Simulation summary

According to HSE06, orthorhombic K₃Ti₂O₄F₃ (Fmm2) has a calculated minimum direct energy gap of 4.42 eV.
At the HSE06 level, hexagonal barium strontium iodide Ba₂SrI₆ (P6̄2m) shows a calculated minimum direct energy gap of 3.65 eV.
At the r2SCAN level, BaF2 (P42/mnm) shows a calculated minimum direct energy gap of 6.65 eV. Measurements on BaF2 (fluorite, Fm-3m) find a smallest direct gap of 11.0 eV (single crystal, Γ15-Γ1 interband transition, above exciton peak, reflection spectra).
According to HSE06, Sr2LuTaO6 (R-3) has a calculated minimum direct energy gap of 5.43 eV.
At the HSE06 level, monoclinic magnesium phosphide MgP₂ (P2₁/c) shows a calculated minimum direct energy gap of 1.80 eV.
At the r²SCAN+rVV10 level, monoclinic BaBiO₂Cl (P2₁/m) (ISPIN = 1) shows a calculated minimum direct energy gap of 4.27 eV. In experiments on BaBiO2Cl (Cmcm), the band gap is 3.71 eV (powder, UV-vis diffuse reflectance).
According to HSE06, trigonal AgGaP₂Se₆ (P3̄1c) has a calculated minimum direct energy gap of 1.44 eV. In experiments on AgGaP2Se6 (α, orthorhombic, Pbca), the band gap is 2.6 eV.
According to HSE06, cubic rubidium strontium iridium hydride RbSrIrH₆ (F4̄3m) has a calculated minimum direct energy gap of 4.48 eV.